First-principles data

PET-OMat-S (machine-learned potential) gives tetragonal Pt2RhTi3 (P4/mmm) a lowest ω_opt(Γ) (< 0 if imaginary) of 59.64 cm⁻¹.

PBEsol gives trigonal PbPtPO6 (P312) (at the lattice parameters of PtPbAsO6) a lowest ω_opt(Γ) (< 0 if imaginary) of 85.05 cm⁻¹.

r²SCAN predicts that triclinic TlScZnSSe3 (P1) has a lowest ω_opt(Γ) (< 0 if imaginary) of 56.90 cm⁻¹, a mean electronic dielectric constant ε_∞ of 7.102 and a static refractive index n(0) averaged over directions of 2.665.

HSE06 predicts that monoclinic Sn2Be2PAs3 (C2) has a lowest ω_opt(Γ) (< 0 if imaginary) of 88.90 cm⁻¹.

EAM (force field) predicts that Mo3Co3Al2 (R32) (at 8 GPa) has a lowest ω_opt(Γ) (< 0 if imaginary) of 80.72 cm⁻¹.

HSE06 predicts that tetragonal AlGa2PSb2 (I-4m2) (at the lattice parameters of Ga2AlAsSb2) has a lowest ω_opt(Γ) (< 0 if imaginary) of 46.13 cm⁻¹.

SevenNet-0 (machine-learned potential) predicts that cubic In2Ge2Te7 (Fd-3m) has a lowest ω_opt(Γ) (< 0 if imaginary) of -60.73 cm⁻¹.

rVV10 predicts that PdTeO3 (P21/m) (-1% biaxial strain in the (001) plane) has a lowest ω_opt(Γ) (< 0 if imaginary) of 84.41 cm⁻¹.

PET-MAD-S 1.6 (machine-learned potential) gives trigonal WAlYO6 (P312) a lowest ω_opt(Γ) (< 0 if imaginary) of 119.4 cm⁻¹.

HSE06 gives Ti2S (P63/mmc) a lowest ω_opt(Γ) (< 0 if imaginary) of 125.6 cm⁻¹.

r²SCAN gives trigonal AlIn2Sb3 (P3m1) a lowest ω_opt(Γ) (< 0 if imaginary) of 32.86 cm⁻¹, an orientation-averaged phonon thermal conductivity at 300 K of 13.77 W/m·K, a lattice contribution to the thermal conductivity normal to the c axis at 300 K of 14.93 W/m·K, a c-axis lattice thermal conductivity at 300 K of 11.44 W/m·K and an orientation-averaged phonon thermal conductivity at 300 K for isotopically pure material of 13.89 W/m·K.

r²SCAN predicts that wurtzite aluminum antimonide ((0001)-plane biaxial strain: -0.75%) has a lowest ω_opt(Γ) (< 0 if imaginary) of 50.87 cm⁻¹, an orientation-averaged phonon thermal conductivity at 300 K of 50.26 W/m·K, a lattice contribution to the thermal conductivity normal to the c axis at 300 K of 50.40 W/m·K, a c-axis lattice thermal conductivity at 300 K of 49.98 W/m·K and an orientation-averaged phonon thermal conductivity at 300 K for isotopically pure material of 52.18 W/m·K. In experiments on unstrained AlSb (F-43m), the thermal conductivity is 56 W/(m K) (300 K). In experiments on unstrained AlSb (sphalerite, F-43m), the thermal conductivity is 60 W/(m K) (300 K).

r²SCAN predicts that monoclinic RuSrO4F (C2/m) (at the lattice parameters of CaRuO4F) has a lowest ω_opt(Γ) (< 0 if imaginary) of -399.1 cm⁻¹.

r²SCAN predicts that tetragonal Al4Pd3Fe (P4/mmm) has a lowest ω_opt(Γ) (< 0 if imaginary) of 83.43 cm⁻¹.

PET-OMAD-S (machine-learned potential) predicts that rhombohedral C3Si5Ge8 (R3m) has a lowest ω_opt(Γ) (< 0 if imaginary) of 40.71 cm⁻¹.

PET-OMat-S (machine-learned potential) gives cubic RuTaLiSi (F-43m) a lowest ω_opt(Γ) (< 0 if imaginary) of 213.4 cm⁻¹.